wurtzite CdS: theory against experiment

### C11
| source | value | notes |
|---|---|---|
| r2SCAN+rVV10 and r2SCAN | 85.4 GPa | calculated |
| MACE-MPA-0 (machine-learned potential) | 70.67 GPa | calculated |
| Stillinger-Weber (force field) | 118.8 GPa | calculated |
| rVV10 | 76.2 GPa | calculated |
| PBE | 78.46 GPa | calculated |
| SevenNet-0 (machine-learned potential) | 70.04 GPa | calculated |
| vdW-DF3-opt2 | 80.1 GPa | calculated |
| PBEsol | 86.02 GPa | calculated |
| AM05 | 81.43 GPa | calculated |
| r2SCAN+D3(BJ) | 85.77 GPa | calculated |
| rev-vdW-DF2 | 78.9 GPa | calculated |
| vdW-DF-cx | 81.2 GPa | calculated |
| HSE06 | 85.4 GPa | calculated |
| LDA | 92.39 GPa | calculated |
| experiment | 81.6 GPa | hexagonal, single crystal |
| experiment | 85.6 GPa | - |
| experiment | 90.7 GPa | - |

### Longitudinal speed of sound
| source | value | notes |
|---|---|---|
| SevenNet-l3i5+D3(BJ) (machine-learned potential) | 3.981 km/s | calculated |
| SevenNet-0+D3(BJ) (machine-learned potential) | 4.021 km/s | calculated |
| HSE06 | 4.249 km/s | calculated |
| LDA | 4.268 km/s | calculated |
| PBEsol | 4.187 km/s | calculated |
| Stillinger-Weber (force field) | 4.915 km/s | calculated |
| PBE+rVV10L | 4.098 km/s | calculated |
| MACE-MPA-0 (machine-learned potential) | 3.94 km/s | calculated |
| r²SCAN | 4.2 km/s | calculated |
| SevenNet-l3i5 (machine-learned potential) | 4.002 km/s | calculated |
| PET-OMat-S (machine-learned potential) | 4.08 km/s | calculated |
| PBE | 4.089 km/s | calculated |
| r2SCAN+D3(BJ) | 4.196 km/s | calculated |
| PET-OMAD-S+D3(BJ) (machine-learned potential) | 4.12 km/s | calculated |
| experiment | 4.5 km/s | single crystal, 300 K, piezoelectrically active mode |
| experiment | 4.47 km/s | - |
| experiment | 4.24 km/s | wurtzite |
| experiment | 4.25 km/s | single crystal, low temperature, resonant Brillouin scattering |

### Lattice constant c
| source | value | notes |
|---|---|---|
| PBE+D3 | 6.744 Å | calculated |
| HSE06+D3 | 6.692 Å | calculated |
| PBE+D3(BJ) | 6.739 Å | calculated |
| r²SCAN | 6.773 Å | calculated |
| OFR2 | 6.721 Å | calculated |
| LAK | 6.859 Å | calculated |
| vdW-DF-cx | 6.733 Å | calculated |
| PBEsol | 6.721 Å | calculated |
| PBE0 | 6.768 Å | calculated |
| PBE | 6.83 Å | calculated |
| LDA | 6.659 Å | calculated |
| HSE06 | 6.774 Å | calculated |
| rev-vdW-DF2 | 6.782 Å | calculated |
| revTPSS | 6.765 Å | calculated |
| experiment | 6.717 Å | wurtzite |
| experiment | 6.74 Å | wurtzite, 300 K |
| experiment | 6.72 Å | wurtzite, 298 K |
| experiment | 6.716 Å | 300 K |

### Density
| source | value | notes |
|---|---|---|
| r2SCAN+rVV10 | 4.79 g/cm³ | calculated |
| HSEsol | 4.87 g/cm³ | calculated |
| PBE | 4.594 g/cm³ | calculated |
| LDA | 4.985 g/cm³ | calculated |
| vdW-DF3-opt2 | 4.75 g/cm³ | calculated |
| HSE06+D3 | 4.89 g/cm³ | calculated |
| optB86b-vdW | 4.74 g/cm³ | calculated |
| PBEsol | 4.833 g/cm³ | calculated |
| r²SCAN | 4.72 g/cm³ | calculated |
| PBE+D3(BJ) | 4.765 g/cm³ | calculated |
| HSE06 | 4.7 g/cm³ | calculated |
| r2SCANh | 4.74 g/cm³ | calculated |
| experiment | 4.82 g/cm³ | greenockite, hexagonal |

### C66
| source | value | notes |
|---|---|---|
| PBEsol | 16.7 GPa | calculated |
| rev-vdW-DF2 | 14.9 GPa | calculated |
| revPBE+D3 | 12.9 GPa | calculated |
| revPBE | 16.7 GPa | calculated |
| PBE | 16.7 GPa | calculated |
| HSEsol | 18.2 GPa | calculated |
| optB88-vdW | 14.6 GPa | calculated |
| r2SCAN+D3 | 15.4 GPa | calculated |
| LDA | 17.7 GPa | calculated |
| AM05 | 18.1 GPa | calculated |
| r²SCAN | 16.2 GPa | calculated |
| HSE06+D3 | 16.1 GPa | calculated |
| PBE0 | 17.9 GPa | calculated |
| BLYP | 17.1 GPa | calculated |
| experiment | 16.3 GPa | wurtzite, single crystal |

### Lattice constant a
| source | value | notes |
|---|---|---|
| revTPSS | 4.184 Å | calculated |
| r²SCAN | 4.167 Å | calculated |
| r2SCAN+D4 | 4.149 Å | calculated |
| LDA | 4.086 Å | calculated |
| revPBE | 4.239 Å | calculated |
| PBE0 | 4.167 Å | calculated |
| optB88-vdW | 4.178 Å | calculated |
| PBEsol | 4.13 Å | calculated |
| HSE06+D3 | 4.114 Å | calculated |
| HSE06 | 4.172 Å | calculated |
| r2SCAN+rVV10 | 4.146 Å | calculated |
| PBE | 4.2 Å | calculated |
| LAK | 4.224 Å | calculated |
| AM05 | 4.137 Å | calculated |
| experiment | 4.135 Å | hexagonal |
| experiment | 4.136 Å | - |

### Heat capacity at 300 K
| source | value | notes |
|---|---|---|
| PBEsol | 46.34 J/(K mol CdS) | calculated |
| r2SCAN+rVV10 | 46.4 J/(K mol CdS) | calculated |
| PET-OMAD-S (machine-learned potential) | 46.42 J/(K mol CdS) | calculated |
| experiment | 47.6 J/(mol K) | heat capacity, 300 K |
| experiment | 47.38 J/(mol K) | heat capacity, 300 K, handbook value |
| experiment | 48.6 J/(mol K) | heat capacity, wurtzite, single crystal, 298 K |

### Electronic dielectric constant
| source | value | notes |
|---|---|---|
| PBE | 6.09 | calculated |
| r2SCAN, on the r2SCAN+D4 structure | 5.39 | calculated |
| HSE06 | 5.09 | calculated |
| r²SCAN | 5.4 | calculated |
| PBE0 | 5.05 | calculated |
| r2SCAN+rVV10 and r2SCAN | 5.39 | calculated |
| PBEsol | 6.26 | calculated |
| r2SCAN+rVV10 with independent particles and G0W0's gap, on the r2SCAN+rVV10 structure | 5.05 | calculated |
| r2SCAN+D3(BJ)-ATM | 5.393 | calculated |
| r2SCAN+D4 | 5.393 | calculated |
| r2SCAN with spin-orbit coupling, by independent particles and with the shift to HSE06's gap, on the r2SCAN+rVV10 structure | 5.19 | calculated |
| HSEsol | 5.22 | calculated |
| r2SCAN+D3 | 5.39 | calculated |
| LDA | 6.43 | calculated |
| experiment | 5.2 | - |
| experiment | 5.26 | - |

### Bulk modulus
| source | value | notes |
|---|---|---|
| PBE | 53.53 GPa | calculated |
| AM05 | 56.41 GPa | calculated |
| r²SCAN | 60.39 GPa | calculated |
| r2SCAN+D3 | 62.7 GPa | calculated |
| PBE0 | 59.9 GPa | calculated |
| PBEsol | 61.59 GPa | calculated |
| Stillinger-Weber (force field) | 61.06 GPa | calculated |
| HSE06+D3 | 65.6 GPa | calculated |
| revPBE+D3(BJ) | 57.89 GPa | calculated |
| HSE06 | 59.1 GPa | calculated |
| PET-OMAD-S (machine-learned potential) | 60.16 GPa | calculated |
| LDA | 67.01 GPa | calculated |
| optB86b-vdW | 57.9 GPa | calculated |
| r2SCAN+D3(BJ) | 62.76 GPa | calculated |
| experiment | 59 GPa | hexagonal, 293 K, polycrystal average from single-crystal data |

### Volume
| source | value | notes |
|---|---|---|
| r2SCAN+D4 | 25.11 Å³/atom | calculated |
| HSEsol | 24.62 Å³/atom | calculated |
| revPBE+D3 | 24.86 Å³/atom | calculated |
| MACE-MPA-0+D3(BJ) (machine-learned potential) | 25.33 Å³/atom | calculated |
| MACE-MPA-0 (a learned potential that was trained on PBE), at its own relaxed structure and not DFT's | 26.32 Å³/atom | calculated |
| HSE06 | 25.52 Å³/atom | calculated |
| PBE | 26.11 Å³/atom | calculated |
| B3LYP | 26.63 Å³/atom | calculated |
| PBEsol | 24.82 Å³/atom | calculated |
| LDA | 24.07 Å³/atom | calculated |
| Stillinger-Weber (force field) | 24.83 Å³/atom | calculated |
| rev-vdW-DF2 | 25.96 Å³/atom | calculated |
| PW91 | 25.81 Å³/atom | calculated |
| SevenNet-0+D3(BJ) (machine-learned potential) | 25.31 Å³/atom | calculated |
| experiment | 25.12 Å³/atom | diffraction |